Computed values

DFT (PBEsol) predicts that rhombohedral La2PtSe (R-3m) has an incompressibility of 71 GPa. PBEsol+D3 gives IOF3 (P212121) a computed largest spacing between adjacent energy levels near the Fermi level of 2.759 eV and a computed energy of the lowest unoccupied state relative to the highest occupied state of 2.759 eV. MS2 predicts that NaAsSe2 (Pbca) has a volume of 26.5 A^3/atom. When it is measured, the volume is 26.13 Å³/atom (diffraction). r2SCAN meta-GGA gives Co3Pd5 (P4/mmm) (remark: metallic, and in good metals electrons carry most of the heat) a B/G of 2.79, a compressional wave velocity of 4.97 km s⁻¹, a sound velocity vT (shear mode) of 2.45 km s⁻¹, an average elastic wave velocity vm of 2.75 km s⁻¹, a Debye temperature of 343 K and a κ_min of 0.96 W/m·K. r²SCAN+SOC gives hole transport in monoclinic Cu2HgGeTeSe3 (Cm) (remark: The undoped crystal's own electrons and holes change the coefficient by 10 μV/K or more up to 10¹⁹ per cm³ at 300 K, up to 10²⁰ at 600 K and up to 10²⁰ at 900 K, and the second set's often at heavier doping and lower temperature too. Those values, of which some even have their sign reversed, hang on the overlap, and on giving electrons and holes the same relaxation time. r2SCAN can close a real gap. HSE06 gives these bands a gap of 0.38 eV) a Seebeck coefficient at 600 K and a carrier concentration of 1e+18 cm⁻³ of -50 μV/K, a Seebeck coefficient at 600 K and a carrier concentration of 1e+19 cm⁻³ of -24 μV/K, a Seebeck coefficient at 600 K and a carrier concentration of 1e+20 cm⁻³ of 143 μV/K and a Seebeck coefficient at 600 K and a carrier concentration of 1e+21 cm⁻³ of 103 μV/K. r²SCAN+U gives Ba4NiOs2O12 (R-3m) a nickel electric field gradient (Vzz) of -0.18 ×10²¹ V/m², a Ni-site field-gradient asymmetry parameter of 0.00, an absolute value of the nuclear quadrupole coupling constant of nickel of 0.696 MHz and a highest-frequency Ni NQR line of 0.348 MHz. r2SCAN meta-GGA gives triclinic PbBeF6 (P-1) (remark: the crystal is unstable) an energy cost of F2 loss of 1.83 eV per molecule. r2SCAN meta-GGA predicts that cubic MgIrCuZn (F-43m) (remark: elastically unstable) has a D_calc of 10.4 g/cm³. r2SCAN meta-GGA gives BaMnGa2Ge (P4/mmm) (remark: metallic, and in good metals electrons carry most of the heat) a B/G of 1.38, a compressional wave velocity of 4.15 km s⁻¹, a sound velocity vT (shear mode) of 2.52 km s⁻¹, an average elastic wave velocity vm of 2.79 km s⁻¹, a Debye temperature of 296 K and a κ_min of 0.65 W/m·K. r2SCAN meta-GGA gives a (110)-oriented monoclinic Pd5As surface (C2/m) (Pd-terminated, with Pd, As, Pd, Pd and Pd beneath) a γ_surf of 1.28 J/m^2. r²SCAN+rVV10 gives orthorhombic NiSi (001) on an orthorhombic Ca3VN3 (100) substrate (remark: this method failed a lab check: work of separation) a work of interfacial separation of 1.55 J/m^2. r²SCAN+rVV10 gives tetragonal Li2TlGaSe4 (I-4) a closest Ga–Se contact distance of 2.41 Å, a closest Li–Se contact distance of 2.51 Å and a closest Tl–Se contact distance of 2.66 Å. r2SCAN meta-GGA gives cubic YPt4Cu (F-43m) a ⟨q_Bader⟩(Y) of 1.88 e, a ⟨q_Bader⟩(Pt) of -0.53 e and a ⟨q_Bader⟩(Cu) of 0.24 e. r²SCAN+U shifted to the HSE06 gap gives Ni2ScSbO6 (R3) a long-wavelength refractive index of 2.02, a high-frequency dielectric constant of 4.07, a refractive index n (λ = 589 nm) of 2.06, a static electronic birefringence of 0.021, a birefringence at 589 nm of 0.022 and a Vd of 34. r2SCAN meta-GGA predicts that orthorhombic MnRh (Cmmm) has a spectral width of the hyperbolic regime of 0.00 eV and a mean interband ε″ (800–2500 nm) of 47. r²SCAN with HSE06 band edges predicts that the point defect Fe_Zr in tetragonal ZrO2 (P4_2/nmc) (remark: further charges may be stable) has a (3+/+) level relative to the valence band maximum of 0.98 eV, a (3+/+) level's depth below the conduction band minimum of 4.72 eV, a (+/-) level relative to the valence band maximum of 1.48 eV and a (+/-) level's depth below the conduction band minimum of 4.22 eV. mBEEF gives rhombohedral Mg2YAsO6 (R3) (R3 chemical order, 46% hetero-pairs) a volume of 10.5 A^3/atom. DFT-LDA gives the point defect N_O (site 3 of 4) in monoclinic CuInW2O8 (P2) (1 of 16 replaced) a total magnetic moment per cell of 1 μ_B and a largest atomic spin magnetic moment of 0.382 μ_B. HSE06 hybrid DFT gives a random mixed crystal of AgAl0.633Ga0.367O2 (R-3m) a computed band gap including spin-orbit coupling of 2.53 eV, a computed min. direct Eg (sampled k-points) of 4.18 eV and a computed band gap bowing parameter of -0.09 eV. r2SCAN meta-GGA predicts that C15 YFe2 (Fd-3m) has a highest lattice vibrational frequency of 207 1/cm, an average phonon frequency of 157 1/cm, a θD (from mean phonon frequency) of 300 K, a width of the widest forbidden frequency range between phonon bands of 0 1/cm, an energy of zero-point lattice vibrations of 29.1 meV per atom and a specific heat at constant volume at 298 K of 0.355 J g⁻¹ K⁻¹. When it is measured, the Debye temperature is 350 K (crystalline, Debye fit to recoilless fraction and centre shift, Mössbauer spectroscopy). r²SCAN+SOC predicts that rhombohedral Mg2Co3Cu (R-3m) has a magnetocrystalline anisotropy energy per unit volume of 1.53 MJ/m³, a MAE of 0.26 meV per magnetic atom, a magnetocrystalline anisotropy field μ₀H_A of 5.8 T, a magnetic hardness parameter √(K/(μ₀M_s²)) of 2.11, a theoretical maximum energy product of 86 kJ/m³ and a spin magnetization of 0.66 T. r2SCAN meta-GGA predicts that tetragonal MnNi6Be3Si2 (P4/nmm) has an incompressibility of 195 GPa. r2SCAN meta-GGA predicts that rhombohedral AgGaO2 (R3m) has a volume of 11.6 A^3/atom. When AgGaO2 (Pna21) is measured, the volume is 13.59 Å³/atom (293 K, diffraction). r2SCAN meta-GGA gives Ba4SrPt (Cmcm) a resistivity × MFP, worst axis of 109 ×10⁻¹⁶ Ω m² and a transport spin polarization Pt of 13 %. r²SCAN+rVV10 with HSE06 band edges gives Li on Be's site in MgBe2Te3 (Cc) (site 4a at 0.5 0.24 0.99, in the growth that favours it most) a formation energy E_f of the defect with charge 0 for a Fermi level at the top of the valence band of 1.20 eV and a formation energy E_f of the defect with charge -1 for a Fermi level at the top of the valence band of 1.29 eV. r2SCAN meta-GGA gives orthorhombic TiMo (Amm2) an ωp of 4.38 eV, a square root of the mean-square Fermi velocity of 3.56 ×10⁵ m/s, a bulk resistivity × electron mean free path of 10.1 ×10⁻¹⁶ Ω m², a minimum unscreened plasma frequency of 3.64 eV, a ħω_p (max) of 5.13 eV and an electrical resistivity times electron mean free path (ρ·λ) for transport along the best axis of 7.74 ×10⁻¹⁶ Ω m². r²SCAN+rVV10 predicts that cubic YZn (100) on a cubic LaN (100) substrate has a shortest nearest-neighbor distance across the interface of 1.99 Å and an interface dipole potential step ΔV of 2.02 eV. DFT (PBEsol) gives tetragonal Cu2MgSiTe4 (I-42m) a softest optical mode frequency at q = 0 (negative if unstable) of 44.01 1/cm. r2SCAN meta-GGA predicts that tetragonal LaBiCu2O2Te2 (P4mm) has a distance to the convex hull of 60 meV per atom, a cohesive energy (E_coh) of 4.36 eV per atom, a D_calc of 7.89 g/cm³ and a DFT+SOC formation energy of -1.274 eV per atom. r2SCAN meta-GGA gives Y2Cu2Sn (Cmmm) a CIELAB lightness L* of 73, an a* value of 4, a b* value of -2 and a chroma (C*ab) of 4. r2SCAN meta-GGA predicts that orthorhombic C3S2 (Cmce) (remark: doubtful) has a directional harmonic mean hole mass ⟨1/mh*⟩⁻¹ of 0.877 mₑ. r2SCAN meta-GGA predicts that tetragonal CaPtZnAl2 (I4mm) has a volume of 19.1 A^3/atom.